DFT results

SrMg2Bi2(0001) grown on cubic HfO2(111) by r²SCAN+rVV10 => interfacial work of separation 0.75 J/m2, closest atomic contact across the interface 1.99 Å, interface dipole 0.31 eV
Nb2Se9 [P-1], v(Se) center, site 2i at 0.23 0.43 0.09, in the growth that favours it most by r²SCAN+rVV10 with HSE06 band edges (remark: further charges may be stable; From another starting structure this defect rearranged the whole cell, so a lower form exists, its energies are upper limits, and its levels may be wrong) => defect formation energy ΔHD,q (q = +2, EF = EV) 0.24 eV, defect formation energy ΔHD,q (q = +1, EF = EV) 0.26 eV, defect formation energy ΔHD,q (q = 0, EF = EV) 0.70 eV, defect formation energy ΔHD,q (q = -1, EF = EV) 1.76 eV, defect formation energy ΔHD,q (q = -2, EF = EV) 2.66 eV
silica [P6322], free carriers (electrons) by HSE06 with spin–orbit coupling => thermoelectric power at 900 K and a carrier density of 1e+18 cm⁻³ -564 μV K⁻¹, thermoelectric power at 900 K and a carrier density of 1e+19 cm⁻³ -366 μV K⁻¹, thermoelectric power at 900 K and a carrier density of 1e+20 cm⁻³ -180 μV K⁻¹
film of Na(110) on TaVO5(100) by r²SCAN+rVV10 with HSE06 band edges (remark: this method failed a lab check: a barrier's change between two metals on one substrate) => electron barrier height 0.0197 eV, hole barrier height 3.48 eV
Ca3LaPt8 [P3m1] by r²SCAN => density of states at the Fermi level 0.57 per eV per atom
CrMnFe2 [P4mm] by r²SCAN => volume-normalised absorption cross-section of a small spherical particle in water over 400–700 nm 12 μm²/μm³, volume-normalised absorption cross-section of a small spherical particle in water over 700–1350 nm 3.9 μm²/μm³
Cu3ZnGa [Cmcm] by r²SCAN => ε2^inter(3 eV) 12, ε2^inter(5 eV) 6.3
BaY2Ge3O10 [P21/m] by r²SCAN => 1D u_rms(Ba) at 0 K 0.039 Å, 1D u_rms(Y) at 0 K 0.036 Å, 1D u_rms(Ge) at 0 K 0.036 Å, 1D u_rms(O) at 0 K 0.060 Å
HgTcO4Cl [C2/m] by r²SCAN+rVV10 => average Hg Bader charge 1.12 e, average Tc Bader charge 2.63 e, average O Bader charge -0.83 e, average Cl Bader charge -0.42 e
niobium pentafluoride [C2/m] by r²SCAN => lattice parameter along the a axis 9.580 Å, lattice parameter b 14.422 Å, lattice constant c 5.042 Å, β angle 97.56 degrees; vs lab value: a = 9.486, b = 14.297, c = 4.989 Å (single crystal, 100 K, single-crystal XRD, on the paper's own axes)
Rb4SrNp3O12 [Im-3m] by r²SCAN+U => Vzz(Rb) 3.92 ×10²¹ V/m², EFG asymmetry parameter η at the Rb site 0.00, Rb quadrupolar coupling constant CQ (absolute value) 12.6 MHz, max. NQR freq. (Rb) 6.32 MHz, Vzz(Sr) 0.00 ×10²¹ V/m²
Sr4Ta2O9 [P63/m] by r²SCAN => energy above the convex hull 7 meV atom⁻¹, cohesive energy Ec 6.51 eV/atom, density ρ 6.04 g/cm3, formation energy E_f calculated with spin–orbit coupling (SOC) -3.267 eV/atom
Ta2O5-SiO2-Y2O3-TiO2 glass (27 mol% Ta2O5, 12.2 mol% TiO2 and 8.1 mol% Y2O3, balance SiO2) by HSE (remark: a learned potential made the glass) => calculated energy gap including band tails 4.592 eV
Li2PdO2 [Immm], interstitial H by r²SCAN with HSE06 band edges => zero-phonon line for hole capture in charge state 0 1.97 eV, relaxation energy E_rel (hole capture, initial charge 0) 0.88 eV, luminescence band maximum for radiative capture of a hole by the defect with charge 0 1.09 eV, emission linewidth at 300 K for hole capture by the 0 charge state 0.65 eV
Ca2LaInSe3S [Pm] by r²SCAN0 => average volume per atom 27.8 A^3/atom
C10H18 [P21/c], at 2 GPa by rVV10 => electron band mass 1.51 m_0
CoPdSi [F-43m], on the lattice of IrPdSi by GGA-PBEsol => net magnetic moment μ 0.05 μ_B/atom
Pb2TcF8 [C2/m] by r²SCAN => calculated Eg^dir 2.66 eV, calculated SOC-corrected band gap 2.57 eV
W3TaN4 [Pm] by GGA-PBEsol => mean density of states in a window of roughly ±0.2 eV centred on EF 0.566 states/eV per atom, Voigt–Reuss–Hill shear modulus 66.34 GPa, Young's modulus (Voigt–Reuss–Hill average) 185.2 GPa, Hill-averaged Poisson ratio 0.396, aggregate compressional wave velocity VP 5.289 km s⁻¹, vt (polycrystal) 2.193 km s⁻¹
ordered Zr0.5Ti0.5O2 [P2/c], free carriers (electrons) by r²SCAN with spin–orbit coupling => maximum power factor per unit relaxation time (PF/τ) at 300 K 15 ×10¹⁰ W/(m K² s), maximum power factor per unit relaxation time (PF/τ) at 600 K 30 ×10¹⁰ W/(m K² s), maximum power factor per unit relaxation time (PF/τ) at 900 K 33 ×10¹⁰ W/(m K² s)
AcAlMoO6 [P312] by r²SCAN shifted to the HSE06 gap => long-wavelength limit of the optical refractive index n∞ 2.11, optical dielectric constant 4.46, index of refraction at 589 nm 2.19, long-wavelength refractive-index anisotropy 0.007, optical anisotropy Δn (589 nm) 0.002, Abbe's number 19
Ti5MnAl2 [I4/mmm] by r²SCAN => density of states at the Fermi level 0.48 per eV per atom
GaAl2BSb4 [R3m] by PET-OMat-S (machine-learned potential) => Voigt–Reuss–Hill shear modulus 30.11 GPa, Young's modulus (Voigt–Reuss–Hill average) 76.06 GPa, elastic stiffness constant C11 93.27 GPa, elastic stiffness constant C12 32.29 GPa, elastic stiffness constant C13 29.36 GPa, elastic stiffness constant C33 114.8 GPa
ferroelectric orthorhombic hafnium oxide, H(i) center by r²SCAN with HSE06 band edges => (+/-) CTL above the VBM 3.90 eV, (+/-) CTL below the CBM 2.18 eV